DFT results

According to r2SCAN meta-GGA, La2IrS5 (Pbam) has a saturation magnetization of 0.041 T and a spin polarization at EF of -26 %. According to r2SCAN meta-GGA, KNaBaSrIr₆Ge₆ (#25) has a ρ of 9.24 g/cc, a signed distance to the hull of all other phases (positive above) of 23 meV atom⁻¹, a cohesive energy Ec of 5.06 eV/atom and an electronic DOS g(EF) of 0.27 per eV per atom. At the r2SCAN meta-GGA level, platinum pyrophosphate (#2) shows a B/G of 1.81, a compressional wave velocity of 5.23 km/s, a transverse sound velocity of 2.95 km/s, an average speed of sound of 3.28 km/s, a θD of 422 K and a minimum phonon thermal conductivity of 1.2 W/(m K). At the r2SCAN meta-GGA level, ordered Ag₃Ga₀.₅Al₀.₅ (#148) shows an Al 3p orbital occupancy per atom of 2.6 and a band center ε_3p − EF of occupied Al states of -3.14 eV. At the r2SCAN meta-GGA level, the scandium zirconium nitride Sc₃ZrN₄ (#65) (on the lattice of Sc3TiN4) shows a bulk resistivity at room temperature of 8.5 micro-ohm cm. According to r²SCAN+rVV10, the yttrium scandium telluride YSc₂Te₄ (#63) has a volume per atom of 28.9 Å3/atom. At the r²SCAN+rVV10 level, the barium arsenide BaAs₂ (#14) shows an average Bader charge of Ba of 1.36 e and an average Bader charge of As of -0.68 e. At the r2SCAN meta-GGA level, Pb₂SnSTe₂ (#156) (+1.6% biaxial strain in the (0001) plane) (remark: doubtful) shows a first-shell Te bond distance (max.) of 3.351 Å. According to PET-MAD-S 1.6 (machine-learned potential), Be₂Zn₂Se₃Te (#160) has a softest optical mode frequency at q = 0 (negative if unstable) of 44.19 cm⁻¹. According to r2SCAN meta-GGA, the tantalum titanium oxide Ta₂TiO₆ (#8) has a volume per atom of 11.4 Å3/atom. According to DFT (PBEsol), X2-yttrium orthosilicate (+1% biaxial strain in the (010) plane) has a volume per atom of 13.5 Å3/atom. As measured, unstrained Y2SiO5 (C2/c) has a volume of 13.83 Å³/atom (diffraction). According to DFT-LDA, spinel CdCr2O4 (Fd-3m) has a static k value of 12.2. At the r²SCAN+U level, TlFe₃(SO₄)₂(OH)₆ (#166) (remark: without LO-TO splitting) shows a highest Γ-point phonon frequency of 3624 cm⁻¹. According to r2SCAN meta-GGA, BeCdSn2P4 (I-4) (at 600 K) has a κL along a in a single 100 nm grain of 3.7 W/(m K), a phonon thermal conductivity in the b direction inside one 100 nm grain of 3.7 W/(m K) and a κL along c in a single 100 nm grain of 3.0 W/(m K). At the r²SCAN+U level, Fe₇(P₆TeO₂₄)(PO₄)₆ (#1) shows an electric field gradient (EFG) Vzz at tellurium nuclei of 4.90 ×10²¹ V/m² and a ηQ(Te) of 0.93. According to r²SCAN+U, the silver iron oxide AgFeO₃ (#148) has a ρ of 6.23 g/cc. At the r2SCAN meta-GGA level, the iron cobalt germanide Fe₆CoGe (#123) shows a formation energy from the elements of -0.07 eV/atom. At the r2SCAN meta-GGA level, the calcium iridium copper silicide Ca₃Ir₂Cu₂Si₄ (#71) shows an elastic tensor component C11 of 211 GPa, an elastic tensor component C12 of 74.1 GPa, an elastic tensor component C13 of 66.5 GPa, an elastic tensor component C22 of 168 GPa, an elastic tensor component C23 of 56.4 GPa and an elastic tensor component C33 of 200 GPa. At the r2SCAN meta-GGA level, the Ca-Y-Cu compound CaYCu₁₀ (#47) shows a R(450 nm) of 53 %, a R(550 nm) of 61 %, a R(633 nm) of 67 % and a R(650 nm) of 69 %. At the r2SCAN meta-GGA level, the Re-Fe compound Re₃Fe (#194) shows a calculated band gap of 0.00 eV. According to DFT (PBEsol), Zn₃S₂Te (#119) (-1.5% uniaxial strain along [001]) has a calculated minimum direct band gap of 1.183 eV. According to r2SCAN meta-GGA, the Ca-Y-Au-Ga compound CaYAu₅Ga₂ (#123) has a calcium 3d density of states at the Fermi energy per eV per calcium atom of 0.31, an yttrium 4d density of states at the Fermi energy per eV per yttrium atom of 0.86, a gold 5d density of states at the Fermi energy per eV per gold atom of 0.088, a gallium 4s density of states at the Fermi energy per eV per gallium atom of 0.068 and a gallium 4p density of states at the Fermi energy per eV per gallium atom of 0.36. According to DFT (PBEsol), the V-Mo-Zn compound V₂MoZn (#129) has a formation energy from the elements of -0.01 eV/atom. At the r2SCAN meta-GGA level, 27R-silicon carbide (#160) (+1% uniaxial strain along [0001]) shows an a of 3.076 Å, a cell length c of 68.68 Å, a ρ of 3.195 g/cc, a mean distance to the closest neighbouring atom of 1.887 Å, a d_min(Si–first shell) of 1.886 Å and a first-shell Si bond distance (max.) of 1.909 Å. Measurements on unstrained SiC (27R, R3m) find a = 3.079, c = 67.996 Å (hexagonal axes) and a density of 3.21 g/cm³.